Simulation summary

Po$_3$TeO$_9$ (R$\bar{3}$)
functional: r2SCAN+rVV10
static dielectric constant: 24.6

PaOF$_3$ (Cmcm)
functional: r2SCAN+rVV10
density: 6.78 g/cm³
cohesive energy: 6.45 eV/atom

scandium copper sulfide ScCuS$_2$ (P3m1), +0.8% uniaxial strain along [0001]
functional: PET-OMat-S+D3(BJ) (machine-learned potential)
mean lattice thermal conductivity at 300 K: 4.853 W/(m K)
lattice thermal conductivity across the c axis at 300 K: 5.367 W/(m K)
lattice thermal conductivity along the c axis at 300 K: 3.825 W/(m K)
mean lattice thermal conductivity at 300 K with a single isotope of each element: 4.877 W/(m K)

scandium osmium boride ScOs$_3$B$_4$ (Cmcm), face: (0 0 1)
functional: PET-OMat, on slabs that it relaxed and DFT didn't
mean surface energy of the equilibrium shape, from slabs that a learned potential alone relaxed: 2.36 J/m²
share of the equilibrium shape on its main form of face, from slabs that a learned potential alone relaxed: 40 %
flatness of the equilibrium shape, from slabs that a learned potential alone relaxed: 1.16
elongation of the equilibrium shape, from slabs that a learned potential alone relaxed: 1.03
sphericity of the equilibrium shape, from slabs that a learned potential alone relaxed: 0.93
share of the equilibrium shape on {001}, from slabs that a learned potential alone relaxed: 8 %

lithium gadolinium copper fluoride LiGdCu$_2$F$_8$ (I422)
functional: r2SCAN
density: 5.14 g/cm³
energy above competing phases: 34 meV/atom
cohesive energy: 4.58 eV/atom

Ru$_2$CSi (P2$_1$)
functional: PBEsol
lattice constant a: 4.444 Å
lattice constant b: 4.598 Å
lattice constant c: 4.699 Å
density: 8.475 g/cm³
mean distance to the nearest neighbour: 2.091 Å
β of the conventional cell: 98.64 °

cesium tantalum fluoride CsTaF$_6$ (R$\bar{3}$)
functional: r2SCAN+rVV10
magnetic moment: 0.00 μB per atom

Ti-Nb-Mo-Ru compound TiNbMoRu (F$\bar{4}$3m)
functional: SevenNet-0 (machine-learned potential)
longitudinal speed of sound in a polycrystal: 5.354 km/s
transverse speed of sound in a polycrystal: 1.821 km/s
elastic Debye temperature: 245.3 K

alpha-W
functional: PBE
bulk modulus: 305 GPa
expt.: bulk modulus 308 GPa (bcc, earlier compression experiment)

MgNiAs (P4/nmm)
functional: r2SCAN
phonon-limited resistivity at 300 K along the best direction in r2SCAN: 32.15 μΩ cm
ratio of the highest to the lowest resistivity by direction in r2SCAN: 1.18
phonon-limited resistivity at 77 K by Ziman's formula: 5.68 μΩ cm
rise of the phonon-limited resistivity with temperature at 300 K in r2SCAN: 0.358 % per K
Drude lifetime of the electrons at 300 K in r2SCAN: 8.9 fs
plasma energy in r2SCAN: 4.03 eV

Nb-Ru-Ga compound NbRuGa$_2$ (I$\bar{4}$m2)
functional: PET-OMat-S (machine-learned potential)
formation energy: -0.19 eV per atom

NaSbSe$_2$ (R$\bar{3}$m)
functional: DD-r2SCANH with spin-orbit coupling
calculated band gap: 1.19 eV
expt.: NaSbSe2 (Fm-3m): band gap 1.3 eV (298 K, approximate)